Task: estimate the r2SCAN with HSE06 band edges result for Si on Al's site in In3AlN4 (Cm) (in equilibrium with the phases into which the crystal would decompose) (remark: further charges may be stable).
Answer: defect formation energy at mid-gap -0.51 eV

Task: estimate the r2SCAN+rVV10 result for CsBeScTe₃ (Cmcm, no. 63).
Answer: electric field gradient V_zz at Cs 5.79 ×10²¹ V/m², cesium electric field gradient (EFG) asymmetry parameter 0.67, magnitude of e²qQ/h at the Cs site 0.480 MHz, max. NQR freq. (Cs) 0.098 MHz, electric field gradient V_zz at Be -0.178 ×10²¹ V/m² and beryllium electric field gradient (EFG) asymmetry parameter 0.96

Q: What does r2SCAN give for TiTaIr₂ (P4/mmm, no. 123)?
A: The bulk modulus B_0 is 274 GPa.

Task: estimate the HSE06 result for antifluorite K₂O.
Answer: computed direct gap E_g^dir 3.66 eV

Q: What does r2SCAN+rVV10 give for La₄GaBiN (Cmcm, no. 63)?
A: The electric field gradient V_zz at Ga is -3.61 ×10²¹ V/m², the gallium electric field gradient (EFG) asymmetry parameter is 0.21, the magnitude of e²qQ/h at the Ga site is 14.9 MHz, the max. NQR freq. (Ga) is 7.51 MHz, the electric field gradient V_zz at Bi is 14.4 ×10²¹ V/m² and the bismuth electric field gradient (EFG) asymmetry parameter is 0.68.

Task: estimate the vdW-DF-C09 result for Mg₃HgZnSe₅ (R3m, no. 160) (remark: doubtful: it includes the strain energy of another functional's geometry).
Answer: formation energy -0.92 eV per atom

Task: estimate the r2SCAN result for AuGaSi (C2/m, no. 12).
Answer: DOS(E_F) 0.29 per eV per atom

Task: estimate the r2SCAN result for NbMnAl2 (P4/mmm).
Answer: volume per atom 15.3 Å^3/atom

Task: estimate the PET-OMat-S (machine-learned potential) result for Sc4CAs2 (I4/mmm).
Answer: c44 30.93 GPa, Voigt-Reuss-Hill Poisson ratio ν_VRH 0.275, polycrystalline longitudinal sound velocity 5.962 km s⁻¹, transverse acoustic velocity v_T in polycrystalline form 3.321 km s⁻¹ and Debye temperature from elastic wave velocities 414.0 K

Q: What does LDA give for Cs₃RbCu₂P₂ (Pm, no. 6)?
A: The computed direct band gap is 0.841 eV.

Q: What does r2SCAN+rVV10 give for KNaGe₂Cl₆ (C2/c, no. 15)?
A: The computed band-gap energy is 3.93 eV.

Task: estimate the HSE06+SOC result for ordered Hg₀.₅Cd₀.₅Te (P3m1, no. 156).
Answer: undoped conductivity σ divided by scattering time τ at room temperature 0.0012 ×10¹⁸ per Ω m s, undoped conductivity σ divided by scattering time τ at 600 K 0.091 ×10¹⁸ per Ω m s and undoped conductivity σ divided by scattering time τ at 900 K 0.45 ×10¹⁸ per Ω m s

Q: What does HSE06+SOC give for holes in Ca3MoO6 (C2/m) (remark: The holes are so heavy that they may hop rather than move in bands, which the calculation assumes)?
A: The Seebeck coefficient at 900 K and a carrier concentration of 1e+18 cm⁻³ is 888 μV K⁻¹, the Seebeck coefficient at 900 K and a carrier concentration of 1e+19 cm⁻³ is 690 μV K⁻¹, the Seebeck coefficient at 900 K and a carrier concentration of 1e+20 cm⁻³ is 492 μV K⁻¹ and the Seebeck coefficient at 900 K and a carrier concentration of 1e+21 cm⁻³ is 293 μV K⁻¹.

Task: estimate the r2SCAN result for BaPt4Ga4 (P42/nmc).
Answer: 4p orbital population per Ga atom (occupied states) 2.1 and occupied Ga 4p band centre relative to E_F -3.80 eV

Q: What does r2SCAN and r2SCAN+rVV10 give for Ag₆TaNbS₈ (P4̄m2, no. 115)?
A: The ion-clamped dielectric constant is 4.69, the ε_ion is 0.36, the n is 2.17, the birefringence is 0.000, the reflectance R (hν < E_g) is 0.136 and the electronic polarizability α_e is 56.9 Å³ per formula unit.

Q: What does r2SCAN give for SrY2F8 (P4/mmm)?
A: The bulk modulus B_0 is 72 GPa.

Task: estimate the r2SCAN+D3(BJ) result for ordered Mg₀.₂₅Zn₀.₇₅O (P4̄3m, no. 215) (uniaxially strained by -1.5% along [001]).
Answer: computed band-gap energy 1.79 eV
As measured, Mg0.25Zn0.75O (alloy, P63mc) has a band gap of 3.83 eV (film, optical absorption).

Task: estimate the r2SCAN result for Pd3Cu2Au2 (C2/m).
Answer: volume per atom 14.7 Å^3/atom

Q: What does r2SCAN with HSE06 band edges give for the AlP(001)/La₃Sn₇ interface (remark: this method failed its lab check)?
A: The Schottky barrier height for electrons is 0.65 eV and the Schottky barrier height for holes is 1.61 eV.

Q: What does r2SCAN give for SiTe glass (atomic ratio Si:Te = 49:51) (remark: a learned potential made the glass)?
A: The static relative permittivity is 11.8.

Q: What does r2SCAN give for SrLa₂MgIr (P4/mmm, no. 123)?
A: The bulk resistivity times mean free path along the axis where the product is largest is 37.6 ×10⁻¹⁶ Ω m².

Q: What does r2SCAN with HSE06 band edges give for interstitial Y in YOF (P21/c) (remark: further charges may be stable)?
A: The number of unpaired electrons (q = +3) is 0.00, the number of unpaired electrons (q = +2) is 1, the number of unpaired electrons (q = +1) is 2, the number of unpaired electrons (q = 0) is 1, the number of unpaired electrons (q = -2) is 1 and the number of unpaired electrons (q = -3) is 0.00.

Task: estimate the r2SCAN result for Pd6Ag5Bi (Immm).
Answer: mean imaginary part of the interband dielectric function from 800 to 2500 nm 40

Q: What does r2SCAN give for fluorine on the oxygen site neighboring a vacancy on the hafnium sublattice (FO–VHf) in o-HfO₂ (Pca2₁, no. 29) (remark: F_O–v_Hf(+1) can rearrange into a lower defect; the host may rearrange around F_O–v_Hf(+1); F_O–v_Hf can rearrange into a lower defect; v_Hf(0) can rearrange into a lower defect; the host may rearrange around v_Hf(0); v_Hf can rearrange into a lower defect)?
A: The pairing energy ((F_O-V_Hf)• formed from F_O• + V_Hf×, positive means attraction) is 0.58 eV.